First-principles data

zinc-blende GaN (F-43m) | PBEsol+D3(BJ)-ATM | low-frequency dielectric constant 10.3; vs lab value: static permittivity 9.3 (zincblende)
YThC2N (Cm, #8) | DFT-r2SCAN | magnetization M 0.00 μ_B/atom
PdCu2O4 (I41/a, #88) | DFT (LDA) | E_f -0.79 eV/atom
MnH3AsO6 (P63, #173) | r2SCAN+rVV10 | calculated minimum direct band gap 2.61 eV
Mg4Ni2TiO8 (I4/mmm) | a study of an altermagnet's splitting in HSE06 (with r2SCAN+U's k-mesh correction) (remark: from a coarse k-mesh) | average altermagnetic spin splitting (HSE06) 0.051 eV
CaZn2As2 (P-3m1, #164) | DFT-PBEsol | C33 111.1 GPa | C44 23.79 GPa | Poisson's ratio (Voigt–Reuss–Hill average) 0.268 | polycrystalline longitudinal elastic wave velocity vl 4.614 km/s | S-wave velocity of the polycrystalline material 2.596 km/s | Debye temperature from elastic wave velocities 314.9 K
LiMn3O4 (Immm, #71), double counting: fixed, kelvin: 600 | PBEsol+DMFT at 600 K with a fixed double counting, paramagnetic | Eg (DMFT, paramagnetic) 0.0 eV | largest long-lived local moment of the paramagnet along a single axis from dynamical mean-field theory 4.5 Bohr magnetons | largest unscreened (instantaneous) local moment along one axis within DMFT 4.57 Bohr magnetons
HfTa3Te6 (Cm, #8) | r2SCAN+rVV10 | volumetric mass density 9.04 g/cm3 | energy relative to competing phases 77 meV atom⁻¹ | E_coh 5.17 eV/atom | electronic DOS g(EF) 0.22 per eV per atom
Ho3Mg2N4 (R-3m) | DFT-r2SCAN | volumetric mass density 8.24 g/cm3 | energy relative to competing phases 113 meV atom⁻¹ | electronic DOS g(EF) 0.10 per eV per atom
1T-LiTiS2 | WC | volume per atom 15.5 A^3/atom; vs lab value: volume 16.03 Å³/atom (diffraction)
FePd2H2 (I4/mmm) | DFT-r2SCAN | E_f 0.01 eV/atom
ordered SrGa1.25Al0.75O4 (P1, #1), start: r²SCAN | GW (G0W0@r2SCAN) | calculated energy band gap 6.37 eV
B3 ZnO, +3% biaxial strain parallel to (111), zero out-of-plane strain | PET-OMat-S (machine-learned potential) | strain energy Es 19.74 meV atom⁻¹ | direction-averaged in-plane stress σip (positive for tension) 7.980 GPa
VO (Pmmn) | r2SCAN+U | magnetization M 0.00 μ_B/atom
K2NaScBr6 (Fm-3m) | DFT-HSE06 | calculated energy band gap 4.51 eV
MoO(P2O7) (P1, #1) | r2SCAN+U | volumetric mass density 3.07 g/cm3 | energy relative to competing phases 23 meV atom⁻¹